Simulation summary

cubic Cs2AgBiBr6 by PET-OMAD-S (machine-learned potential) => volume 35.0 Å³ per atom
CsNbMoO6 (Cc, monoclinic) by r2SCAN meta-GGA => volume 15.9 Å³ per atom
CuAlSi2N4 (Pc, monoclinic) by r2SCAN meta-GGA => volume 9.9 Å³ per atom
cotunnite (PbCl2) (Pnma) by r2SCAN+rVV10 => volume 25.8 Å³ per atom [experimental value: volume = 25.91 Å³/atom (diffraction)]
LiI (Fm-3m, cubic), biaxial ε∥ = +0.75%, (001) plane by DFT-LDA => volume 24.9 Å³ per atom [experimental value: unstrained LiI (Fm-3m): volume = 27.00 Å³/atom (diffraction)]
CsKI2 (Fm-3m, cubic) by r2SCAN+rVV10 => volume 42.9 Å³ per atom
MnBi2 (I4/mcm, tetragonal) by DFT (PBE) => volume 24.5 Å³ per atom
La3Pt3Bi4 (I-43d, cubic) by r2SCAN meta-GGA => volume 26.8 Å³ per atom